Simulation summary

When AlAgTe2 (P-4m2) is calculated with r2SCAN with spin-orbit coupling, the r2SCAN spin splitting at the valence band maximum is 0.000 meV, the αR (VBM, r2SCAN) is 0.09 eV Å, the r²SCAN spin-splitting energy ΔE at the CBM is 1 meV, the r2SCAN Rashba coefficient αR at the CBM is 0.16 eV Å and the proportion of conduction band edge spin polarization along one axis, r2SCAN meta-GGA is 50 %.

We ran GGA-PBE on Gd9O6N5 (P2/m) and found that its net spin moment is 0.35 μ_B/atom.

When AlB2-type TaB2 (P6/mmm) (at 9 GPa) is calculated with GGA-PBEsol, the density of states within about 0.2 eV of the Fermi energy is 0.320 states/eV per atom, the mean magnitude of the group velocity on the Fermi surface is 9.107 10⁵ m/s, the GH is 235.2 GPa, the E_Hill is 578.2 GPa, the C11 is 692.8 GPa and the C12 is 161.6 GPa. In the lab, TaB2 (P6/mmm) at ambient pressure shows a shear modulus of 228 GPa (powder) and a Young's modulus of 551 GPa (powder).

We ran HSE on Ca4SmO(BO3)3 (Cm) (remark: 4f levels left out) and found that its calculated smallest valence-to-conduction band separation at the same k-point is 6.16 eV.